Crystal; Space group; System; Functional; Remark; Result; measured
GeSi2As3; C2/m; (20-1) surface, ending in As over 2 As; r2SCAN+rVV10; -; outward relaxation of surface As atoms relative to the slab center -0.01 Å; -
MgH4C4O6; C2/c, #15; -; r2SCAN meta-GGA; -; "electronic contribution to the dielectric constant 2.44; ionic dielectric constant 1.65; refractive index 1.56; birefringence Δn 0.119; electronic zero-frequency reflectivity R(0) 0.048; clamped-ion polarisability 11.0 Å³ per formula unit"; -
BaAl2Te4; P4/nbm, #125; -; r2SCAN+rVV10; -; "closest Al–Te contact distance 2.63 Å; closest Ba–Te contact distance 3.60 Å"; -
Gd4TiO4Se4; C2/m, #12; -; r2SCAN meta-GGA; -; "modulus of rigidity (G) 42.4 GPa; elastic modulus 108 GPa; transverse contraction ratio 0.27; ρ_calc 6.85 g/cc; inverse volume compressibility 77.1 GPa; universal anisotropy index A^U 0.31"; -
Rb3Ce2PuTe6; C2/m; -; HSE06 hybrid DFT; -; theoretical minimum vertical gap between the valence and conduction bands 2.18 eV; -
Sr10Nb5O14N5; C2/m; -; r2SCAN meta-GGA; -; total magnetic moment per atom 0.0 μB/atom; -
Ba2TlSbO6; P4/mmm, #123; P4/mmm order with 67% unlike pairs; HSE06 hybrid DFT; doubtful: it includes the strain energy of another functional's geometry; energy relative to the ordered Fm-3m structure 13.53 meV per atom; -
Mn2NiPd; P4/nmm; -; PBEsol+DMFT; not the ground state; "largest long-lived d-shell local moment in the paramagnetic state 3.712 μ_B; highest instantaneous on-site magnetic moment of the d electrons 3.835 μ_B"; -
Ba2TiOF6; Cc, #9; F vacancy defect, site 4a at 0.32 0.46 0.05; r2SCAN with HSE06 band edges; "further charges may be stable; Its formation energy is below zero at every Fermi level, so either the crystal takes up this defect in bulk, or a competing phase that would limit it isn't listed"; "E_ZPL (hole capture, initial charge 0) 4.20 eV; structural relaxation energy after a defect of charge 0 captures a hole 1.30 eV; average phonon energy for hole capture in charge state 0 70 meV; lower-bound estimate of the Huang–Rhys parameter S for hole trapping in charge state 0 18.5; classical activation barrier to radiationless hole capture at a centre of charge 0 1.61 eV; emission peak energy for radiative hole capture in charge state 0 2.90 eV"; -
CuInGeS4; I-4, #82; -; r2SCAN meta-GGA; -; elastic constant C16 -1.5 GPa; -
NiMnP2O7; C2, #5; (20-1)-oriented surface, O termination above O, a half-occupied layer of NiMnP2O2 and O; r2SCAN+U; -; outward relaxation of surface O atoms relative to the slab center -0.15 Å; -
sulvanite-type copper vanadium telluride; -; vanadium vacancy defect; r2SCAN+rVV10 with HSE06 band edges; further charges may be stable; "number of unpaired spins in charge state +1 0.00; number of unpaired spins in charge state 0 1; number of unpaired spins in charge state -1 2; number of unpaired spins in charge state -2 3"; -
Pm-3m YPd3(100) on Fm-3m NiO(100); -; -; r2SCAN+rVV10 with HSE06 band edges; this method failed a lab check: a barrier's change between two metals on one substrate; "electron barrier height 2.31 eV; hole barrier height 2.31 eV"; -
Ba2V3HP6O22; P-1, #2; -; r2SCAN+U; -; "electron DOS mass mde 14 m₀; effective density of states in the conduction band at room temperature 1.3e+21 per cm³; splitting between the lowest CB and the next like-spin CB 0.01 eV; exchange splitting between the conduction band minima of the two spin channels 1.28 eV; hole effective mass 16 m₀; hole DOS effective mass 5.8 m₀"; -
lithium orthotitanate (Li4TiO4); Cmcm, #63; -; r2SCAN meta-GGA; -; "principal EFG component Vzz at the Ti site 3.21 ×10²¹ V/m²; asymmetry parameter of the electric field gradient at Ti 0.53; magnitude of e²qQ/h at the Ti site 19.2 MHz; position of the highest-frequency peak in the titanium NQR spectrum 3.99 MHz"; -
BaIrCoB2; I-4m2, #119; -; DFT (PBEsol); doubtful: it relaxed to a cell whose proportions differ from the given one's by over 8%; cell volume per atom 16 A^3/atom; -
Ti2IrSe6; C2/m; -; r2SCAN+rVV10; -; enthalpy of formation -1.0 eV atom⁻¹; -
ErAu; Pm-3m, #221; -; LAK; -; unit-cell parameter a 3.594 Å; a = 3.527 Å (diffraction)
MgLa2N2; I4/mmm, #139; -; PET-MAD-S 1.6 (machine-learned potential); -; enthalpy of formation -1.2 eV atom⁻¹; -
Fr2Ag2ZrSe4; C222; -; r2SCAN+rVV10; -; "mean Fr on-site force constant 27 N/m; mean Ag on-site force constant 53 N/m; mean Zr on-site force constant 261 N/m; mean Se on-site force constant 104 N/m"; -
La2(CN2)3; C2/m, #12; -; r2SCAN meta-GGA; -; "elastic constant C44 16.8 GPa; elastic constant C55 19.2 GPa; elastic constant C66 24.1 GPa; elastic constant C15 9.5 GPa; elastic constant C25 4.5 GPa; elastic constant C35 4.7 GPa"; -
α-tellurium dioxide; -; +1.2% uniaxial strain along [100]; r2SCAN meta-GGA; -; theoretical direct band gap 3.507 eV; unstrained TeO2 (alpha-TeO2 (paratellurite), P41212): smallest direct gap 3.79 eV (powder, diffuse reflectance spectroscopy)
lanthanum yttrium sulfide (LaYS3); P2_1/m, #11; -; r2SCAN meta-GGA; -; "vibrational frequency with the highest IR intensity 205 cm-1; maximum IR mode intensity 273 km/mol; sum of IR intensities 2837 km/mol; maximum polar LO phonon wavenumber 349 cm-1"; -
Zn17Al2; R-3m, #166; -; r2SCAN meta-GGA; -; "ħω_p 6.37 eV; RMS Fermi velocity 8.70 ×10⁵ m/s; electrical resistivity times electron MFP 11.5 ×10⁻¹⁶ Ω m²; minimum plasma energy ħω_p 5.46 eV; maximum Drude plasma frequency 6.77 eV; electrical resistivity times electron mean free path (ρ·λ) for transport along the best axis 10.3 ×10⁻¹⁶ Ω m²"; -